Rb2YAcO4 (P2/m, No. 10) | r²SCAN+SOC | spin splitting of the valence band: 0.00 meV | valence-band spin-splitting coefficient α: 0.00 eV Å | SOC-induced conduction-band spin splitting: 0.00 meV | coefficient α of the linear-in-k spin splitting in the conduction band: 0.00 eV Å
CaCuSF (P4/nmm, No. 129), S vacancy defect | r²SCAN with HSE06 band edges (remark: further charges may be stable) | zero-phonon energy for hole capture at a centre of charge -1: 2.70 eV | E_rel (h⁺ capture at q = -1): 0.72 eV | average phonon energy ⟨ħω⟩ for hole trapping at a defect of charge -1: 20 meV | S (Huang–Rhys, lower bound) for h⁺ capture at q = -1: 35.3 | classical hole capture barrier from the configuration coordinate diagram (initial charge -1): 1.37 eV | emission peak energy for radiative hole capture in charge state -1: 1.98 eV
Si-I, Te–B defect pair (Te(Si)–B(Si)) | DFT (r2SCAN) | E_bind for (B(Si)-Te(Si))⁺ from B(Si)⁻ + Te(Si)²⁺ (isolated defects minus complex): 0.91 eV | E_bind for (B(Si)-Te(Si))⁰ from B(Si)⁻ + Te(Si)⁺ (isolated defects minus complex): 0.61 eV
LaYAs2Te2 (P21/m, No. 11), periodic 2/2 multilayer | DFT (r2SCAN) | ΔEf: -1.41 eV atom⁻¹
RbMnInCl4 (P21/m, No. 11) | r²SCAN+U+rVV10 | number of electrons in occupied 5p states per In atom: 0.9 | number of electrons in occupied 3p states per Cl atom: 5.6 | centroid of the occupied Cl 3p PDOS (E_VBM = 0): -2.61 eV
Sr2LaMoO6 (P21/c) | r²SCAN+U | mh* along b: 4.3 m₀ | effective mass of holes at 3° to the a-axis: 4.6 m₀
In4Bi3SbS8 (R-3m, No. 166) | AM05 | average DOS within approximately ±0.4 eV of the Fermi level: 0.163 states/eV per atom
BaSi6ON8 (Imm2, No. 44), Ba vacancy defect | r²SCAN with HSE06 band edges | no. of unpaired electrons for defect charge -1: 1 | no. of unpaired electrons for defect charge -2: 0.00
SrFeP (P4/nmm, No. 129) | r²SCAN+rVV10 | C11: 110 GPa | C12: 12.6 GPa | C13: 20.6 GPa | C33: 46.9 GPa | C44: 17.0 GPa | C66: 49.9 GPa
Zr5Sb4 (P63/mcm, No. 193) | DFT (r2SCAN) | modulus of rigidity (G): 50.9 GPa | modulus of elasticity: 133 GPa | Poisson's ratio (μ): 0.30 | calculated density: 7.82 g/cm3 | bulk modulus under hydrostatic loading: 113 GPa | A^U: 0.20
C7H7ClN2S (P-1) | hybrid DFT (HSE06) | theoretical smallest direct gap: 4.42 eV | theoretical band gap with SOC: 4.40 eV
Ba3NiRu2O9 (P63/mmc, No. 194), absolute temperature 300 K | r²SCAN+U | phonon frequency below which 50% of the heat is carried: 59 cm^-1 | phonon frequency below which 90% of the heat is carried: 176 cm^-1
Ba2Sn3Sb (Fmmm) | DFT (r2SCAN) | lightness (L*): 73 | a* value: -4 | colour coordinate b*: 1 | C*ab: 4
Sc6NiTe2 (P-62m, No. 189) | DFT (r2SCAN) | dν/dP of the highest-wavenumber mode: 3.9 cm-1/GPa | mode Grüneisen parameter of the highest-frequency phonon: 1.24 | smallest Gruneisen parameter of phonon modes at 50 cm-1 and above: 0.8 | bulk modulus: 77 GPa
UAuSn (P63/mmc, No. 194) | DFT (r2SCAN) | mean U Bader volume: 23.3 Å^3 | mean Au Bader volume: 25.6 Å^3 | mean Sn Bader volume: 24.9 Å^3
PdPt2Sb2 (R-3m, No. 166), (11-20) surface, 8.0 Å thick | DFT-PBEsol | theoretical bandgap: 0.00 eV
inverse spinel MgFe2O4 (Imma, No. 74) | hybrid DFT (HSE06) | theoretical smallest direct gap: 3.14 eV
α-Bi2Te3, H interstitial, in the growth regime where the defect forms most readily | r²SCAN+rVV10 with HSE06 band edges (remark: further charges may be stable) | formation energy for EF in the middle of the band gap: 1.52 eV
Mn3Se2S2 (P-1, No. 2) | DFT (r2SCAN) | C24: 5.6 GPa | C25: 2.2 GPa | C26: -7.5 GPa | C34: -6.8 GPa | C35: 6.1 GPa | C36: -8.1 GPa
CaAu2In2 (Pnma, No. 62) | DFT (r2SCAN) | electric field gradient (EFG) Vzz at calcium nuclei: 1.04 ×10²¹ V/m² | ηQ(Ca): 0.01 | Ca quadrupolar coupling magnitude: 1.02 MHz | highest Ca NQR frequency: 0.219 MHz
RbCeSiS4 (P21, No. 4) | hybrid DFT (HSE06) | theoretical smallest direct gap: 3.60 eV
Zn2SiO4 phase IV | DFT (r2SCAN) | conduction-band Fröhlich electron–phonon coupling constant: 1.82 | stabilisation energy of the electron polaron: 112 meV | electron polaron mass: 0.52 m₀ | mean longitudinal optical phonon energy: 60 meV
La3Ni2Al2 (Pbcm, No. 57) | DFT (r2SCAN) | ΔEf: -0.42 eV atom⁻¹
Tl2U3S8 (C2/m, No. 12) | r²SCAN+rVV10 | mean Tl Bader volume: 32.3 Å^3 | mean U Bader volume: 19.1 Å^3 | mean S Bader volume: 32.2 Å^3
Y4Rh2Ir (R-3m, No. 166), iridium-193 Mössbauer spectra | DFT (r2SCAN) | Ir isomer shift relative to Ir metal: 1.57 mm/s
MgCr2O4 (Fd-3m) | GW (G0W0@r²SCAN) | theoretical smallest direct gap: 4.24 eV | theoretical band gap with SOC: 4.24 eV | quasiparticle residue at the top of the valence band: 0.72 | Z(CBM): 0.73 [experimental value: MgCr2O4 (Fd-3m): band gap = 3.1 eV (nanostructure), band gap = 3.47 eV (nanostructure, UV-vis absorbance)]
ZrS2Br2 (P-1) | r²SCAN+SOC | r2SCAN band gap with spin-orbit coupling: 1.63 eV
AgHf2TeO8 (Cmmm, No. 65) | r²SCAN shifted to the HSE06 gap | theoretical absorption onset relative to the band gap: 0.13 eV | energy at which direct absorption first reaches 10 per micrometre: 2.26 eV | linear absorption coefficient (direct transitions, 589 nm): 0.00 per μm | maximum theoretical PV efficiency for a 0.5-micrometer-thick absorber (direct absorption only): 16.0 %
CsVO(SO4)2 (P21/c, No. 14) | DFT (r2SCAN) | mean Cs Bader volume: 37.3 Å^3 | mean V Bader volume: 6.6 Å^3 | mean S Bader volume: 3.6 Å^3 | mean O Bader volume: 16.3 Å^3
Sr11LaFe6Mo6O36 (P1, No. 1) | r²SCAN+U | C24: -8.8 GPa | C25: 4.3 GPa | C26: -2.5 GPa | C34: 10.1 GPa | C35: -17.8 GPa | C36: -17.1 GPa
Sc6InBi (P4/mmm, No. 123) | DFT (r2SCAN) | Sc 3d contribution to N(EF) in states per eV per Sc atom: 0.75 | In 5s contribution to N(EF) in states per eV per In atom: 0.006 | In 5p contribution to N(EF) in states per eV per In atom: 0.24 | Bi 6s contribution to N(EF) in states per eV per Bi atom: 0.006 | Bi 6p contribution to N(EF) in states per eV per Bi atom: 0.11
ordered Hf0.5Zr0.5Pd2Al (P-6m2, No. 187) | DFT (r2SCAN) | ε2^inter(3 eV): 16 | ε2^inter(5 eV): 8.2